DFT results

PBEsol+DMFT predicts that TaMoCo4Al2 [P4/mmm] has a maximum dynamically screened moment of a d shell in the paramagnetic state of 0.570 μB, an instantaneous d-shell moment (maximum over sites) of 1.761 μB and a mass enhancement m*/m of 1.954.
PBEsol predicts that Ca6Ta7N14 [R-3] (wavelength: 555, thickness: 200) has a lowest plasma energy ħω_p over all polarisations of 2.92 eV, an intermediate-to-maximum principal plasma frequency ratio of 1, an optical transmission window width above the lowest-energy plasmon of 0.00 eV, an optical reflectance for 555 nm light of 29 %, a quasi-static Q_LSPR (−ε1/ε2) at 555 nm of 0.00 and a perceptual lightness L* of 60.
LDA predicts that ZrGeO4 [Cmmm] (-2.25% biaxial strain parallel to (010), zero out-of-plane strain) has a strain energy of 25.29 meV atom⁻¹ and an average of the two in-plane principal stresses (tension taken as positive) of -17.34 GPa.
As measured, C12H12N2Te2 (P-1) has a volume of 11.63 Å³/atom (93 K, diffraction). r2SCAN+rVV10 predicts that C12H12N2Te2 [P-1] has a volume of 11.2 Å³ per atom.
r2SCAN+rVV10 predicts that C16H17NO4S2 [P-1] has a hole effective mass along a of 3.4 m_e.
r2SCAN+U predicts that PbCd2NpO6 [R3] has an average QTAIM atomic volume of Pb of 20.6 Å³, an average QTAIM atomic volume of Cd of 15.4 Å³, an average QTAIM atomic volume of Np of 14.2 Å³ and an average QTAIM atomic volume of O of 14.2 Å³.
r²SCAN predicts that Li2RuH6 [Immm] has an E_above_hull of 62 meV atom⁻¹, an atomization energy per atom of 2.86 eV per atom and a ρ of 3.18 g/cm³.
r²SCAN predicts that the (10-10) surface plane of V4GeC2As [P-6m2] (top layer Ge (out of V2Ge), then 2 V (out of V2As) and 2 C) has an E_vac − EF of 4.02 eV.
r2SCAN+U shifted to the HSE06 gap gives MnF3 [C2/c] a static refractive index n(0) of 1.74, an electronic dielectric constant of 3.04, a real refractive index (589 nm) of 1.88, a Δn (long-wavelength limit) of 0.148, a birefringence (λ = 589 nm) of 0.240 and a photon energy hν at the 1 per micron onset of direct absorption of 2.38 eV.
LDA gives TaAu [P4/nmm] (superlattice with 4/4 periodicity) a DOS near EF (about ±0.4 eV) of 0.577 states/eV per atom.
vdW-DF3-opt2 gives the (10-10) surface plane of BaRh2Sn [P63/mmc] (t_film = 11.8 Å) (remark: doubtful: it includes the strain energy of another functional's geometry) a specific surface energy of 1.38 J/m².
r²SCAN gives La2ZnSnS5 [Cmc21] a shortest Zn–S bond length of 2.33 Å, a shortest Sn–S bond length of 2.76 Å and a shortest La–S bond length of 2.93 Å.